Calculated properties

- Zr3RuLiZn in I4/mmm: LDA (remark: doubtful: it includes the strain energy of another functional's geometry) ΔHf -0.22 eV/atom
- Li4RhAu6Si6 in Im-3m: r2SCAN ΔHf -0.31 eV/atom
- monoclinic Na₂Pb₃UTe₆ in C2/m, no. 12: r2SCAN+rVV10 ΔHf -0.79 eV/atom
- Mn2Fe5Pt in P4mm: r2SCAN (remark: doubtful: the cell isn't fully relaxed) ΔHf -0.02 eV/atom
- rhombohedral Li₄CaSb₂ in R-3m, no. 166: PBEsol ΔHf -0.77 eV/atom
- monoclinic Ta₂Si₃ in C2/m, no. 12: r2SCAN ΔHf -0.27 eV/atom
- orthorhombic Y₂ReC₂ in Pnma, no. 62: r2SCAN ΔHf -0.55 eV/atom
- Nb4AuZnC2 in P-6m2: PBEsol ΔHf -0.45 eV/atom
- Ta4Nb2MoWCo4 in Amm2: MACE-MPA-0 (machine-learned potential) ΔHf -0.19 eV/atom
- Sc3InTe6 in R3m: r2SCAN+D3(BJ) ΔHf -1.13 eV/atom
- rhombohedral caesium nitrate in R32, no. 155: PBEsol ΔHf -1.12 eV/atom; vs experiment: CsNO3 (P31): formation enthalpy = -506.1 kJ/mol (298.15 K, National Bureau of Standards evaluation of thermochemical measurements)
- hexagonal In₃NP₂ in P6₃mc, no. 186: r2SCAN ΔHf -0.12 eV/atom
- cubic CaAuSn in F-43m, no. 216: r2SCAN ΔHf -0.71 eV/atom
- monoclinic Tl₃CeU₂Te₆ in C2/m, no. 12: r2SCAN+rVV10 ΔHf -0.97 eV/atom
- ScAuS2 in R-3m: r2SCAN+SOC (remark: doubtful: it includes the strain energy of another functional's geometry) ΔHf -1.10 eV/atom
- trigonal ordered Ti₁.₅Zr₀.₅BiP in P-3m1, no. 164, P3m1 atomic arrangement with 4% mixed pairs: r2SCAN (remark: doubtful: a label or description may not fit the structure that was computed) ΔHf -0.91 eV/atom
- rhombohedral Ni₄AlGe₃ in R3, no. 146: r2SCAN ΔHf -0.25 eV/atom
- orthorhombic tetraindium triselenide in Pnnm, no. 58: PBE ΔHf -0.43 eV/atom
- BaIrAs2 in Cmcm: HSE06 (remark: doubtful: it includes the strain energy of another functional's geometry) ΔHf -0.83 eV/atom
- tetragonal V₈Mo in I4/mmm, no. 139: r2SCAN ΔHf -0.04 eV/atom
- FrPd2F5 in Imma: r2SCAN ΔHf -1.86 eV/atom
- Ti2Co2SiGe in Pm, Pm order with 58% unlike pairs: r2SCAN+rVV10 (remark: doubtful: it includes the strain energy of another functional's geometry) ΔHf -0.69 eV/atom
- monoclinic Tl₂MgUSe₄ in P2/m, no. 10: r2SCAN+rVV10 ΔHf -1.12 eV/atom
- In6PSb2As3 in C2: r2SCAN ΔHf -0.32 eV/atom
- Sc16ZnGa7Al8 in Fm-3m: r2SCAN ΔHf -0.53 eV/atom
- olivine-type Cd2GeO4 in Pnma: vdW-DF2 ΔHf -1.50 eV/atom
- hexagonal ZrAuZn in P6₃/mmc, no. 194: r2SCAN ΔHf -0.54 eV/atom
- monoclinic Zr₂NiGa₃ in P2/m, no. 10: r2SCAN ΔHf -0.61 eV/atom
- orthorhombic Sc₃ZnGa in Cmcm, no. 63: r2SCAN ΔHf -0.44 eV/atom
- monoclinic BaBi₂ in C2/m, no. 12: HSE06 ΔHf -0.68 eV/atom
- orthorhombic Ag₂HgGeSeS₃ in Pmn2₁, no. 31: r2SCAN+rVV10 ΔHf -0.26 eV/atom
- rhombohedral La₂CCl in R-3m, no. 166: r2SCAN ΔHf -1.26 eV/atom